DFT results

Compound & Space group & System & Theory & Remark & Result & experiment \\
\hline
MnTeS$_{4}$ & P2/m & - & r2SCAN+rVV10 & - & distance to the convex hull 88 meV atom⁻¹; crystal binding energy relative to isolated atoms 3.36 eV/atom; density of states at the Fermi level 0.05 per eV per atom; bare Sommerfeld coefficient 0.66 mJ/(mol K²); ρ$_{calc}$ 4.05 g/cm^3; E$_{form}$ (SOC) -0.305 eV/atom & - \\
Nb$_{12}$RhAu$_{3}$ & Pmmm & - & r2SCAN & - & distance to the convex hull 4 meV atom⁻¹; crystal binding energy relative to isolated atoms 5.98 eV/atom; density of states at the Fermi level 1.32 per eV per atom; bare Sommerfeld coefficient 49.6 mJ/(mol K²); ρ$_{calc}$ 10.68 g/cm^3; E$_{form}$ (SOC) -0.201 eV/atom & - \\
Cs4Sc3PaSe8 & R-3m & - & r2SCAN+rVV10 & - & distance to the convex hull 13 meV atom⁻¹; crystal binding energy relative to isolated atoms 4.54 eV/atom; density of states at the Fermi level 0.49 per eV per atom; bare Sommerfeld coefficient 18.6 mJ/(mol K²); ρ$_{calc}$ 5.34 g/cm^3; E$_{form}$ (SOC) -1.777 eV/atom & - \\
Bi$_{2}$PdO$_{4}$ & I4cm & - & r2SCAN & - & distance to the convex hull 84 meV atom⁻¹; crystal binding energy relative to isolated atoms 3.88 eV/atom; density of states at the Fermi level 0.14 per eV per atom; bare Sommerfeld coefficient 2.38 mJ/(mol K²); ρ$_{calc}$ 8.45 g/cm^3; E$_{form}$ (SOC) -0.908 eV/atom & Bi2PdO4 (tetragonal, Bi2CuO4 type, P4/ncc): density = 8.937 g/cm³ (X-ray density, X-ray diffraction) \\
βII-Li$_{2}$ZnSiO$_{4}$ & - & - & r2SCAN & - & phonon entropy S$_{ph}$(50 K) 4.8 J/(mol K); phonon entropy S$_{ph}$(100 K) 21.6 J/(mol K); phonon entropy S$_{ph}$(200 K) 68.8 J/(mol K); phonon entropy S$_{ph}$(298 K) 115.2 J/(mol K); phonon entropy S$_{ph}$(600 K) 226.4 J/(mol K); phonon entropy S$_{ph}$(1000 K) 320.8 J/(mol K) & - \\
Ca2Ni2Cu & Immm & - & r2SCAN & - & distance to the convex hull 12 meV atom⁻¹; crystal binding energy relative to isolated atoms 3.58 eV/atom; density of states at the Fermi level 0.45 per eV per atom; bare Sommerfeld coefficient 5.35 mJ/(mol K²); ρ$_{calc}$ 4.76 g/cm^3 & - \\
Cd2V2O7 & C2/m & - & PBEsol & - & mean coefficient of linear thermal expansion at room temperature 3.325 ×10⁻⁶ K⁻¹; average Grüneisen parameter at room temperature 0.400; C$_{p}$(300 K) 210.5 J/(mol K); entropy (298.15 K) 256.5 J/(mol K) & heat capacity = 223 J/(mol K) (320 K, differential scanning calorimetry) \\
NaBiRhO$_{4}$ & Imma & - & r2SCAN & - & distance to the convex hull 97 meV atom⁻¹; crystal binding energy relative to isolated atoms 4.07 eV/atom; density of states at the Fermi level 0.27 per eV per atom; bare Sommerfeld coefficient 4.48 mJ/(mol K²); ρ$_{calc}$ 6.65 g/cm^3; E$_{form}$ (SOC) -1.124 eV/atom & - \\
Mg$_{5}$Ga$_{4}$Al & P4/mmm & - & r2SCAN & - & distance to the convex hull 51 meV atom⁻¹; crystal binding energy relative to isolated atoms 2.45 eV/atom; density of states at the Fermi level 0.34 per eV per atom; bare Sommerfeld coefficient 7.9 mJ/(mol K²); ρ$_{calc}$ 3.84 g/cm^3 & - \\
Y2Mg2In & R-3m & - & r2SCAN & - & distance to the convex hull 87 meV atom⁻¹; crystal binding energy relative to isolated atoms 3.08 eV/atom; density of states at the Fermi level 0.93 per eV per atom; bare Sommerfeld coefficient 10.95 mJ/(mol K²); ρ$_{calc}$ 4.22 g/cm^3 & - \\
Ce$_{5}$Mg$_{41}$ & I4/m & - & r2SCAN & - & distance to the convex hull 0.0 meV atom⁻¹; crystal binding energy relative to isolated atoms 2.01 eV/atom; density of states at the Fermi level 0.39 per eV per atom; bare Sommerfeld coefficient 42.3 mJ/(mol K²); ρ$_{calc}$ 2.50 g/cm^3 & - \\
ZrPd3Au2 & Cmmm & - & r2SCAN & - & distance to the convex hull 0.0 meV atom⁻¹; crystal binding energy relative to isolated atoms 4.72 eV/atom; density of states at the Fermi level 0.32 per eV per atom; bare Sommerfeld coefficient 4.50 mJ/(mol K²); ρ$_{calc}$ 13.46 g/cm^3; E$_{form}$ (SOC) -0.593 eV/atom & - \\
amorphous Zr54Si35Hf11 oxide & - & - & r2SCAN+rVV10 & a learned potential made the glass & vibrational entropy at 300 K 2.08 k_B per atom; ZPE 80.7 meV atom⁻¹ & - \\
InGa$_{4}$Al & C2/m & - & r2SCAN & - & distance to the convex hull 110 meV atom⁻¹; crystal binding energy relative to isolated atoms 2.78 eV/atom; density of states at the Fermi level 0.36 per eV per atom; bare Sommerfeld coefficient 5.16 mJ/(mol K²); ρ$_{calc}$ 5.86 g/cm^3 & - \\
face-centered cubic Al & - & - & PET-OMAD-S (machine-learned potential) & - & mean coefficient of linear thermal expansion at room temperature 17.53 ×10⁻⁶ K⁻¹; average Grüneisen parameter at room temperature 1.836; C$_{p}$(300 K) 23.42 J/(mol K); entropy (298.15 K) 26.50 J/(mol K) & linear thermal expansion coefficient = 23.5 10⁻⁶/K (99.8% purity), Grüneisen parameter = 2.17 (fcc), heat capacity = 24.2 J/(mol K) (fcc, 298 K), standard entropy = 28.3 J/(mol K) (298.15 K, evaluated compilation) \\
AuAgTe$_{4}$ & P2/c & - & PET-OMAD-S (machine-learned potential) & - & min. optical phonon freq. at Γ (imag. as negative) 43.09 1/cm; mean coefficient of linear thermal expansion at room temperature 3.815 ×10⁻⁶ K⁻¹; average Grüneisen parameter at room temperature 0.236; C$_{p}$(300 K) 146.82 J/(mol K); entropy (298.15 K) 284.34 J/(mol K) & - \\
La$_{2}$Ge$_{2}$VN$_{5}$ & P$\bar{4}$2$_{1}$m & - & PET-MAD, harmonic, on a structure that the potential relaxed and DFT didn't & - & ω$_{upper}$/ω$_{lower}$ of the lowest phonon gap (MLIP, 1 if none) 1.04; zero-point vibrational energy (ZPVE) from a machine-learning interatomic potential 63.7 meV atom⁻¹; vibrational entropy at 298 K from a machine-learning potential 225 J/(mol K) & - \\
Zn$_{24}$Be$_{7}$SiTe$_{32}$ & P$\bar{4}$3m & temperature: 300 & PET-OMAD, anharmonic (SCPH), at 300 K, on a structure that the potential relaxed and DFT didn't & - & SCPH atomic volume at room temperature using a machine learning interatomic potential 26.94 Å³/atom; vibrational entropy at room temperature from SCPH with a machine-learning potential 2432 J/(mol K) & - \\
melt-quenched amorphous aluminum lanthanum oxynitride (Al$_{0.77}$La$_{0.23}$O$_{1.018}$N$_{0.321}$) & - & - & r2SCAN+rVV10 & a learned potential made the glass & vibrational entropy at 300 K 1.95 k_B per atom; ZPE 82.4 meV atom⁻¹ & - \\
delafossite LaCuO$_{2}$ & R$\bar{3}$m & - & r2SCAN+U, harmonic, at constant volume & - & harmonic lattice specific heat at T = 298 K at the r²SCAN+U level 84.0 J/(mol K) & - \\
Cu$_{5}$Sn & C2/m & - & r2SCAN & - & distance to the convex hull 48 meV atom⁻¹; crystal binding energy relative to isolated atoms 3.74 eV/atom; density of states at the Fermi level 0.28 per eV per atom; bare Sommerfeld coefficient 4.02 mJ/(mol K²); ρ$_{calc}$ 9.19 g/cm^3; E$_{form}$ (SOC) 0.049 eV/atom & - \\
PtCoNi & P3m1 & - & PBEsol+DMFT & - & electronic specific heat coefficient C$_{el}$/T 71.37 mJ/(mol K²) & - \\
Ti6Ga3Al & P21/m & - & r2SCAN & - & distance to the convex hull 85 meV atom⁻¹; crystal binding energy relative to isolated atoms 4.43 eV/atom; density of states at the Fermi level 0.49 per eV per atom; bare Sommerfeld coefficient 11.5 mJ/(mol K²); ρ$_{calc}$ 5.41 g/cm^3 & - \\
Ti$_{6}$NbIr$_{5}$ & Immm & - & r2SCAN & - & distance to the convex hull 0.0 meV atom⁻¹; crystal binding energy relative to isolated atoms 6.71 eV/atom; density of states at the Fermi level 0.45 per eV per atom; bare Sommerfeld coefficient 12.8 mJ/(mol K²); ρ$_{calc}$ 12.32 g/cm^3; E$_{form}$ (SOC) -0.861 eV/atom & - \\
ScPdAs & F$\bar{4}$3m & - & PBEsol & - & min. optical phonon freq. at Γ (imag. as negative) 182.6 1/cm; mean coefficient of linear thermal expansion at room temperature 9.798 ×10⁻⁶ K⁻¹; average Grüneisen parameter at room temperature 1.690; C$_{p}$(300 K) 71.22 J/(mol K); entropy (298.15 K) 95.97 J/(mol K); Δn (n$_{e}$ − n$_{o}$) 0.000 & - \\
SrRuSe$_{3}$ & Pnma & - & PBEsol+DMFT & - & electronic specific heat coefficient C$_{el}$/T 11.105 mJ/(mol K²) & - \\
Pd$_{3}$Pt$_{2}$Ag & P4/mmm & - & r2SCAN & - & distance to the convex hull 20 meV atom⁻¹; crystal binding energy relative to isolated atoms 4.46 eV/atom; density of states at the Fermi level 1.19 per eV per atom; bare Sommerfeld coefficient 16.80 mJ/(mol K²); ρ$_{calc}$ 14.71 g/cm^3; E$_{form}$ (SOC) -0.044 eV/atom & - \\
Sc$_{2}$CoAl$_{3}$ & P6$_{3}$/mmc & - & r2SCAN & - & distance to the convex hull 0.0 meV atom⁻¹; crystal binding energy relative to isolated atoms 4.46 eV/atom; density of states at the Fermi level 0.23 per eV per atom; bare Sommerfeld coefficient 3.18 mJ/(mol K²); ρ$_{calc}$ 3.85 g/cm^3 & - \\
MnAg$_{2}$Au$_{9}$ & P4/mmm & - & r2SCAN & - & distance to the convex hull 9 meV atom⁻¹; crystal binding energy relative to isolated atoms 3.42 eV/atom; density of states at the Fermi level 0.30 per eV per atom; bare Sommerfeld coefficient 8.4 mJ/(mol K²); ρ$_{calc}$ 16.35 g/cm^3; E$_{form}$ (SOC) -0.114 eV/atom & - \\
Ti2SiMoC4 & P3m1 & - & PBEsol+DMFT & - & electronic specific heat coefficient C$_{el}$/T 5.984 mJ/(mol K²) & - \\
tetragonal BaWO$_{4}$ & - & - & PBEsol & - & mean coefficient of linear thermal expansion at room temperature 12.03 ×10⁻⁶ K⁻¹; average Grüneisen parameter at room temperature 1.146; C$_{p}$(300 K) 118.20 J/(mol K); entropy (298.15 K) 156.06 J/(mol K) & linear thermal expansion coefficient = 5.1 10⁻⁶/K (single crystal, in the basal plane, 298.15 to 573.15 K), heat capacity = 133.8 J/(mol K) (298 K), standard entropy = 154.1 J/(mol K) (298 K) \\
HfSiSe & P4/nmm & - & r2SCAN+rVV10 & - & distance to the convex hull 0.0 meV atom⁻¹; crystal binding energy relative to isolated atoms 5.87 eV/atom; density of states at the Fermi level 0.10 per eV per atom; bare Sommerfeld coefficient 0.72 mJ/(mol K²); ρ$_{calc}$ 8.79 g/cm^3; E$_{form}$ (SOC) -1.126 eV/atom & density = 8.65 g/cm³ (tetragonal, X-ray density) \\